{"compound": "Ag2MnGeS4", "space_group": "I-4", "system": "at 300 K", "method": "r2SCAN", "lattice thermal conductivity (a) [W/(m K)]": 0.71, "lattice thermal conductivity (b) [W/(m K)]": 0.71, "lattice thermal conductivity (c) [W/(m K)]": 0.60}
{"compound": "monoclinic lanthanum diarsenide", "space_group": "Cc, #9", "experiment": "volume 24.90 Å³/atom (295 K, diffraction)", "method": "r2SCAN", "volume [Å³/atom]": 25.6}
{"compound": "orthorhombic LaFeSi₂", "space_group": "Cmcm, #63", "system": "(100) slab, LaFeSi₂-terminated, with LaFeSi₂ beneath", "method": "r2SCAN", "moment within spheres of topmost atoms (Fe) [μB]": 2.43}
{"compound": "tetragonal MgZn₃Se₄", "space_group": "I4̄2m, #121", "system": "vacancy on the Se sublattice (VSe), in the growth that favours it most", "method": "r2SCAN with HSE06 band edges", "formation energy with Fermi level at valence band top (charge +2) [eV]": -0.77, "formation energy with Fermi level at valence band top (charge +1) [eV]": 1.04, "formation energy with Fermi level at valence band top (charge 0) [eV]": 2.38, "formation energy with Fermi level at valence band top (charge -1) [eV]": 4.94, "formation energy with Fermi level at valence band top (charge -2) [eV]": 7.63}
{"compound": "tetragonal SmBi₂O₄I", "space_group": "P4/mmm, #123", "system": "at 300 K", "method": "r2SCAN", "median speed (heat carriers along the worst direction) [km/s]": 1.5, "median lifetime (heat carriers along the worst direction) [ps]": 33}
{"compound": "monoclinic K₃Pb₂USe₆", "space_group": "C2/m, #12", "method": "r2SCAN+rVV10", "nearest neighbours (U–Se) [Å]": 2.78, "nearest neighbours (Pb–Se) [Å]": 3.06, "nearest neighbours (K–Se) [Å]": 3.23}
{"compound": "monoclinic BaV₃O₈", "space_group": "P2₁/m, #11", "method": "r2SCAN+U", "net magnetic moment [μB/atom]": 0.00}
{"compound": "diamond (carbon)", "system": "Be-Mg pair (BeC–MgC)", "method": "HSE06", "remark": "shallow levels aren't counted", "highest stable charge [e]": 1, "lowest stable charge [e]": -2}
{"compound": "rhombohedral RhPd₂Au", "space_group": "R3̄m, #166", "method": "r2SCAN", "shear modulus [GPa]": 62.7, "Young's modulus [GPa]": 169, "Poisson ratio": 0.35, "density [g/cm³]": 13.8, "hydrostatic bulk modulus [GPa]": 183, "universal anisotropy index": 0.67}
{"compound": "Tl2Ba4Cu2HgO10", "space_group": "I4/mmm", "method": "r2SCAN+U", "largest spin moment within a sphere [μB]": 0.56}
{"compound": "triclinic Fe₁₃O₁₅", "space_group": "P1̄, #2", "method": "HSE06", "sizes of the largest moments within atomic spheres (Fe) [μB]": 4.00, "sizes of the largest moments within atomic spheres (O) [μB]": 0.15}
{"compound": "ErAl3(BO3)4", "space_group": "R32", "system": "at 600 K", "method": "r2SCAN", "lattice thermal conductivity within one 100 nm grain (a) [W/(m K)]": 4.7, "lattice thermal conductivity within one 100 nm grain (b) [W/(m K)]": 4.7, "lattice thermal conductivity within one 100 nm grain (c) [W/(m K)]": 4.4}
{"compound": "tetragonal La₈RhPt₅", "space_group": "I4̄, #82", "method": "r2SCAN", "volume [Å³/atom]": 27.2}
{"compound": "monoclinic Ba₁₂Pd₅Cu", "space_group": "C2/m, #12", "method": "r2SCAN+rVV10", "states at the Fermi level per eV per atom of its element (Ba 5d)": 0.60, "states at the Fermi level per eV per atom of its element (Pd 4d)": 0.032, "states at the Fermi level per eV per atom of its element (Cu 3d)": 0.015}
{"compound": "orthorhombic Sr₃ZnIn", "space_group": "Cmcm, #63", "method": "r2SCAN", "phonon energy below which half of the resistivity at 77 K lies [meV]": 6.7}
{"compound": "monoclinic Y₂CoCrO₆", "space_group": "P2₁/c, #14", "system": "(010) slab, terminated by 2 O, with Y beneath", "method": "r2SCAN+U", "moment within spheres of topmost atoms (Cr) [μB]": 2.28}
{"compound": "monoclinic Ca₃Mg₂Sb₄", "space_group": "C2/m, #12", "method": "r2SCAN+rVV10", "absorption of a small sphere in water (400 to 700 nm) [μm²/μm³]": 5.3, "absorption of a small sphere in water (700 to 1350 nm) [μm²/μm³]": 1.3}
{"compound": "hexagonal NbFeGe", "space_group": "P6̄2m, #189", "method": "r2SCAN", "largest spin moment within a sphere [μB]": 2.46}
{"compound": "orthorhombic WMoRu₃Ag₃", "space_group": "Amm2, #38", "method": "r2SCAN", "density [g/cm³]": 12.22, "mean distance to the nearest neighbour [Å]": 2.609, "lattice constant a [Å]": 4.467, "lattice constant b [Å]": 5.583, "lattice constant c [Å]": 9.883, "mean distance from the Ag site to its 12 nearest neighbours [Å]": 2.817}
{"compound": "hexagonal SrNiCuSi", "space_group": "P6̄m2, #187", "method": "PBEsol", "lowest optical phonon at the zone centre (negative if imaginary) [cm⁻¹]": 49.46, "resistivity from phonons at 300 K (in the basal plane) [μΩ cm]": 9.154, "resistivity from phonons at 300 K (along c) [μΩ cm]": 92.26, "electron-phonon coupling constant λ": 0.277, "electrons' mean free path at 300 K [nm]": 9.892}
{"compound": "KSnO(PO4)", "space_group": "Pna21", "system": "interstitial Sn", "method": "r2SCAN with HSE06 band edges", "remark": "further charges may be stable", "transition level above valence band (+3/+2) [eV]": 0.33, "transition level below conduction band (+3/+2) [eV]": 4.85, "transition level above valence band (+2/0) [eV]": 3.96, "transition level below conduction band (+2/0) [eV]": 1.23}
{"compound": "cubic GaAs(100)/cubic AlAs(100) heterojunction, fit 2", "experiment": "the interface of AlAs with GaAs: valence band offset 0.4 eV (in size, (110) face, GaAs grown on AlAs, approximate, XPS)", "method": "r2SCAN+rVV10 with dielectric-dependent hybrid r2SCAN band edges", "valence offset (film less substrate) [eV]": 0.65}
{"compound": "tetragonal TiSnO₄", "space_group": "I4̄m2, #119", "system": "(101) slab", "method": "r2SCAN", "surface energy [J/m2]": 0.88}
{"compound": "orthorhombic Cd₂GeAs₄", "space_group": "Pnma, #62", "system": "at 300 K", "method": "r2SCAN", "cubic forces at classical thermal displacements percent of harmonic": 18, "four phonon percent of heat carrying phonons scattering": 12, "tunnelling percent of conductivity": 4}